Calculated properties

chalcopyrite Ga2PAs (space group I-42d) by PET-OMAD-S (machine-learned potential) => shear modulus (Hill average) 41.32 GPa, Young's modulus (Hill average) 103.8 GPa, elastic constant C11 107.4 GPa, elastic constant C12 52.42 GPa, elastic constant C13 52.74 GPa, elastic constant C33 107.8 GPa
ordered CdSe$_{0.75}$S$_{0.25}$ (space group P$\bar{4}$3m, No. 215) by PET-OMAD-S (machine-learned potential) => bulk modulus 53 GPa
C15 LaMg$_{2}$ by r²SCAN => phonon-limited resistivity at 300 K 53 μΩ cm
rock salt indium monophosphide (space group Fm$\bar{3}$m, No. 225) by PBE => volume 21 Å³/atom; vs experiment: InP (F-43m): volume 25.41 Å³/atom (diffraction)
β-rhenium(IV) chloride by r²SCAN+rVV10 => largest atomic moment 1.26 μB, magnetisation 0.00 T, lead of parallel spins over the best other order -57 meV per magnetic atom
ordered Hf$_{0.5}$Zr$_{0.5}$B (space group P4/mmm, No. 123) by PBEsol => energy of formation -0.4 eV/atom
KDy$_{2}$NiO$_{5}$ (space group Immm, No. 71) by r²SCAN+U (remark: 4f moments left out) => lead of parallel spins over the best other order 11 meV per magnetic atom
rubidium germanium tribromide (space group Pc, No. 7) by r²SCAN+rVV10 => density 3.89 g/cm³, energy above competing phases -4 meV/atom, cohesive energy 3.05 eV/atom
CeCdF$_{6}$ (space group P2$_{1}$/m, No. 11) by r²SCAN+U => net moment 0.0 μB/atom
Cs$_{2}$Re$_{2}$Se$_{5}$ (space group R$\bar{3}$c, No. 167) by r²SCAN+rVV10 => density 5.90 g/cm³, energy above competing phases 15 meV/atom, cohesive energy 4.29 eV/atom
Li$_{2}$CrO$_{3}$ (space group C2/c, No. 15) by r²SCAN+U => energy of formation -2.2 eV/atom
thorium(II) chloride (space group P$\bar{3}$m1, No. 164) by PBEsol => resistivity at 300 K of a square wire 8 nm wide 26.5 μΩ cm
NiGe3P4 (space group P-43m) by r²SCAN+rVV10 => volume 19 Å³/atom
Li$_{2}$CrH$_{7}$ (space group Imm2, No. 44) by r²SCAN => net moment 0.0 μB/atom
indium monochloride (space group P2$_{1}$3, No. 198) by r²SCAN+rVV10 => energy of formation -1.0 eV/atom; vs experiment: InCl (α): formation enthalpy -186.19 kJ/mol (298 K)
TaNb$_{2}$ (space group I4/mmm, No. 139) by PBE => elastic Debye temperature 261.0 K
Mg$_{5}$Au$_{5}$Sn$_{7}$ (space group R3m, No. 160) by r²SCAN => density 7.94 g/cm³, cohesive energy 3.23 eV/atom, states at Fermi level 0.326 per eV per atom
ZrRuPtSi$_{2}$ (space group I$\bar{4}$m2, No. 119) by PBE => density of states within about 0.2 eV of the Fermi level 0.381 states/eV per atom
dimagnesium silicate (space group I4/mmm, No. 139) by HSE06 => energy of formation -2.5 eV/atom; vs experiment: Mg2SiO4 (olivine, Pnma): formation enthalpy -2170.4 kJ/mol, or -3.2135 eV/atom (298.15 K)
boron nitride (space group F$\bar{4}$3m, No. 216) by revPBE+D3(BJ) => volume 6 Å³/atom; vs experiment: volume 5.91 Å³/atom (diffraction)
Mn$_{7}$In$_{2}$O$_{10}$ (space group R3m, No. 160) by r²SCAN+U => largest atomic moment 4.06 μB, magnetisation 0.23 T, size of the spin polarisation at Fermi level 47 %, lead of parallel spins over the best other order -62 meV per magnetic atom
K$_{3}$TlF$_{4}$ (space group R3m, No. 160) by HSE06 => calculated band gap 4.7 eV
HfTaNb$_{2}$C$_{4}$ (space group P4/mmm, No. 123) by PBEsol => phonon-limited resistivity at 300 K 18 μΩ cm
YMgI$_{5}$ (space group P2/m, No. 10) by r²SCAN+rVV10 => volume 40 Å³/atom